First-principles data

Q: What does r2SCAN+rVV10 give for monoclinic NaBi₂ (space group C2/m, monoclinic)?
A: The shear modulus is 10 GPa and the elastic modulus (E) is 26 GPa.

Q: What does r2SCAN+rVV10 give for monoclinic Y₆GaTe₂S₃ (space group C2/m, monoclinic)?
A: The shear modulus is 47 GPa and the elastic modulus (E) is 118 GPa.

Task: estimate the r2SCAN+rVV10 result for rhombohedral HoTi₆Sn₄ (space group R3̄m, rhombohedral).
Answer: shear modulus 56 GPa and elastic modulus (E) 142 GPa

Q: What does DFT-r2SCAN give for Bi14WO24 (space group I4/m)?
A: The shear modulus is 31.4 GPa, the elastic modulus (E) is 78.6 GPa, the Poisson's ratio (μ) is 0.25, the ρ_calc is 9.09 g/cm3, the inverse volume compressibility is 52.4 GPa and the Ranganathan–Ostoja-Starzewski anisotropy index is 0.32.

Task: estimate the DFT-r2SCAN result for trigonal potassium scandium molybdate (KScMo₂O₈) (space group P3̄m1, trigonal).
Answer: shear modulus 20.2 GPa, elastic modulus (E) 51.1 GPa, Poisson's ratio (μ) 0.27, ρ_calc 3.22 g/cm3, inverse volume compressibility 31.5 GPa and Ranganathan–Ostoja-Starzewski anisotropy index 1.0
Experimentally, it has a density of 3.21 g/cm³ (X-ray density).

Task: estimate the DFT-r2SCAN result for tetragonal ordered W₀.₇₅Mo₀.₂₅ (space group I4/mmm, tetragonal).
Answer: shear modulus 151 GPa, elastic modulus (E) 389 GPa, Poisson's ratio (μ) 0.29, ρ_calc 17 g/cm3, inverse volume compressibility 308 GPa and Ranganathan–Ostoja-Starzewski anisotropy index 0.07

Task: estimate the DFT-r2SCAN result for orthorhombic V₁₃Ga₃ (space group Amm2, orthorhombic).
Answer: shear modulus 73.2 GPa, elastic modulus (E) 188 GPa, Poisson's ratio (μ) 0.28, ρ_calc 6.57 g/cm3, inverse volume compressibility 143 GPa and Ranganathan–Ostoja-Starzewski anisotropy index 0.22

Q: What does DFT-r2SCAN give for orthorhombic Ag₂BiAsS₄ (space group Imma, orthorhombic)?
A: The shear modulus is 21.5 GPa, the elastic modulus (E) is 58.9 GPa, the Poisson's ratio (μ) is 0.37, the ρ_calc is 6.29 g/cm3, the inverse volume compressibility is 73.5 GPa and the Ranganathan–Ostoja-Starzewski anisotropy index is 0.14.

Task: estimate the DFT-r2SCAN result for hexagonal Y₃NiAlS₇ (space group P6₃, hexagonal).
Answer: shear modulus 38.4 GPa, elastic modulus (E) 96.8 GPa, Poisson's ratio (μ) 0.26, ρ_calc 3.92 g/cm3, inverse volume compressibility 67.5 GPa and Ranganathan–Ostoja-Starzewski anisotropy index 0.05

Task: estimate the DFT-r2SCAN result for cubic MoCr₃ (space group Fm3̄m, cubic).
Answer: shear modulus 120 GPa, elastic modulus (E) 284 GPa, Poisson's ratio (μ) 0.18, ρ_calc 7.75 g/cm3, inverse volume compressibility 150 GPa and Ranganathan–Ostoja-Starzewski anisotropy index 0.25

Task: estimate the r2SCAN+rVV10 result for tetragonal AgInGeTe₄ (space group I4̄, tetragonal).
Answer: shear modulus 17.0 GPa, elastic modulus (E) 43.4 GPa, Poisson's ratio (μ) 0.28, ρ_calc 5.96 g/cm3, inverse volume compressibility 32.5 GPa and Ranganathan–Ostoja-Starzewski anisotropy index 0.89

Task: estimate the DFT-r2SCAN result for rhombohedral SrBi₂O₃(TeO₃) (space group R3, rhombohedral).
Answer: shear modulus 16.7 GPa, elastic modulus (E) 42.5 GPa, Poisson's ratio (μ) 0.27, ρ_calc 6.92 g/cm3, inverse volume compressibility 19.5 GPa and Ranganathan–Ostoja-Starzewski anisotropy index 4.8

Task: estimate the DFT-r2SCAN result for tetragonal Y₃TaPt₁₂ (space group P4/mmm, tetragonal).
Answer: shear modulus 87.5 GPa, elastic modulus (E) 230 GPa, Poisson's ratio (μ) 0.31, ρ_calc 17.2 g/cm3, inverse volume compressibility 204 GPa and Ranganathan–Ostoja-Starzewski anisotropy index 0.28

Task: estimate the DFT-r2SCAN result for tetragonal MgTiCu₄In₂ (space group P4/mmm, tetragonal).
Answer: shear modulus 45.2 GPa, elastic modulus (E) 119 GPa, Poisson's ratio (μ) 0.32, ρ_calc 7.54 g/cm3, inverse volume compressibility 107 GPa and Ranganathan–Ostoja-Starzewski anisotropy index 2.6

Q: What does DFT-r2SCAN give for YOs2SiC (space group Cmcm)?
A: The shear modulus is 93 GPa and the elastic modulus (E) is 245 GPa.

Task: estimate the r2SCAN+rVV10 result for Ba2Ga (space group I4/mmm).
Answer: shear modulus 9.6 GPa, elastic modulus (E) 23.9 GPa, Poisson's ratio (μ) 0.24, ρ_calc 4.47 g/cm3, inverse volume compressibility 14.0 GPa and Ranganathan–Ostoja-Starzewski anisotropy index 1.3

Task: estimate the DFT-r2SCAN result for rocksalt terbium monotelluride.
Answer: shear modulus 26 GPa and elastic modulus (E) 70 GPa

Task: estimate the DFT-r2SCAN result for monoclinic Na₂Mg₂(SO₄)₃ (space group C2/c, monoclinic).
Answer: shear modulus 40 GPa and elastic modulus (E) 101 GPa

Q: What does DFT-r2SCAN give for orthorhombic Ti₂Ru (space group Cmcm, orthorhombic)?
A: The shear modulus is 90.7 GPa, the elastic modulus (E) is 232 GPa, the Poisson's ratio (μ) is 0.28, the ρ_calc is 7.17 g/cm3, the inverse volume compressibility is 175 GPa and the Ranganathan–Ostoja-Starzewski anisotropy index is 0.16.

Q: What does r2SCAN+rVV10 give for tetragonal MgGa₂Te₄ (space group I4̄2m, tetragonal)?
A: The shear modulus is 16.6 GPa, the elastic modulus (E) is 42.7 GPa, the Poisson's ratio (μ) is 0.29, the ρ_calc is 5.05 g/cm3, the inverse volume compressibility is 33.0 GPa and the Ranganathan–Ostoja-Starzewski anisotropy index is 1.5.

Task: estimate the DFT-r2SCAN result for Zn2Ga3Al6 (space group R-3m).
Answer: shear modulus 20.2 GPa, elastic modulus (E) 55.9 GPa, Poisson's ratio (μ) 0.38, ρ_calc 4.73 g/cm3, inverse volume compressibility 80.3 GPa and Ranganathan–Ostoja-Starzewski anisotropy index 0.06

Task: estimate the DFT-r2SCAN result for hexagonal Ti₄GaSnN₂ (space group P6̄m2, hexagonal).
Answer: shear modulus 101 GPa, elastic modulus (E) 252 GPa, Poisson's ratio (μ) 0.25, ρ_calc 6.23 g/cm3, inverse volume compressibility 165 GPa and Ranganathan–Ostoja-Starzewski anisotropy index 0.05

Task: estimate the DFT-r2SCAN result for Sr2Ni5Zn5 (space group Pmmm).
Answer: shear modulus 49.1 GPa, elastic modulus (E) 126 GPa, Poisson's ratio (μ) 0.28, ρ_calc 6.99 g/cm3, inverse volume compressibility 96.1 GPa and Ranganathan–Ostoja-Starzewski anisotropy index 0.14

Task: estimate the r2SCAN+rVV10 result for monoclinic Cu₃Ga₃Te₄Se₂ (space group Cc, monoclinic).
Answer: shear modulus 29.2 GPa, elastic modulus (E) 75.7 GPa, Poisson's ratio (μ) 0.30, ρ_calc 5.90 g/cm3, inverse volume compressibility 61.8 GPa and Ranganathan–Ostoja-Starzewski anisotropy index 0.75

Q: What does DFT-r2SCAN give for trigonal magnesium tantalate (MgTa₂O₆) (space group P321, trigonal)?
A: The shear modulus is 114 GPa, the elastic modulus (E) is 289 GPa, the Poisson's ratio (μ) is 0.27, the ρ_calc is 8.09 g/cm3, the inverse volume compressibility is 208 GPa and the Ranganathan–Ostoja-Starzewski anisotropy index is 0.17.
Measurements on MgTa2O6 (P42/mnm) find a bulk modulus of 205.8 GPa (powder, high-pressure synchrotron X-ray diffraction).

Q: What does DFT-r2SCAN give for hexagonal ZnMoN₂ (space group P6₃/mmc, hexagonal)?
A: The shear modulus is 121 GPa, the elastic modulus (E) is 317 GPa, the Poisson's ratio (μ) is 0.31, the ρ_calc is 8.05 g/cm3, the inverse volume compressibility is 275 GPa and the Ranganathan–Ostoja-Starzewski anisotropy index is 1.3.

Q: What does DFT-r2SCAN give for monoclinic Y₅CS₅ (space group C2/m, monoclinic)?
A: The shear modulus is 56.3 GPa, the elastic modulus (E) is 138 GPa, the Poisson's ratio (μ) is 0.23, the ρ_calc is 4.21 g/cm3, the inverse volume compressibility is 85.2 GPa and the Ranganathan–Ostoja-Starzewski anisotropy index is 0.50.

Task: estimate the DFT-r2SCAN result for hexagonal Sr₇Au₃ (space group P6₃mc, hexagonal).
Answer: shear modulus 7.9 GPa, elastic modulus (E) 21.3 GPa, Poisson's ratio (μ) 0.34, ρ_calc 5.19 g/cm3, inverse volume compressibility 22.8 GPa and Ranganathan–Ostoja-Starzewski anisotropy index 0.10

Q: What does r2SCAN+rVV10 give for trigonal Ba₂LaSe₃ (space group P3̄m1, trigonal)?
A: The shear modulus is 28.5 GPa, the elastic modulus (E) is 72.0 GPa, the Poisson's ratio (μ) is 0.26, the ρ_calc is 5.49 g/cm3, the inverse volume compressibility is 51.0 GPa and the Ranganathan–Ostoja-Starzewski anisotropy index is 1.7.

Task: estimate the DFT-r2SCAN result for rhombohedral ZnAl₄As₄Se (space group R3m, rhombohedral).
Answer: shear modulus 42 GPa and elastic modulus (E) 105 GPa

Task: estimate the DFT-r2SCAN result for Co3Pt (space group I4/mmm).
Answer: shear modulus 84.8 GPa, elastic modulus (E) 224 GPa, Poisson's ratio (μ) 0.32, ρ_calc 12.7 g/cm3, inverse volume compressibility 209 GPa and Ranganathan–Ostoja-Starzewski anisotropy index 2.1

Q: What does DFT-r2SCAN give for tetragonal Zr₃TcPd₂ (space group P4/mmm, tetragonal)?
A: The shear modulus is 47 GPa and the elastic modulus (E) is 129 GPa.